Calculated properties

Formula & Space group & Method & Remark & Result & measured \\
\hline
AgCdAlTe3 & Cm & r²SCAN+rVV10 & - & stiffness coefficient c46 -4.8 GPa & - \\
argyrodite-type Ag7AsS6 & - & r2SCAN meta-GGA & - & lattice parameter a 10.511 Å & a = 10.475 Å (diffraction) \\
PtPd4Mn5 & #47 & r2SCAN meta-GGA & - & nearest-neighbour Mn–Pt distance 2.70 Å; nearest-neighbour Mn–Pd distance 2.71 Å & - \\
CoTiGe & #189 & r2SCAN meta-GGA & doubtful: it relaxed to a cell whose proportions differ from the given one's by over 8% & E_f -0.6 eV/atom & - \\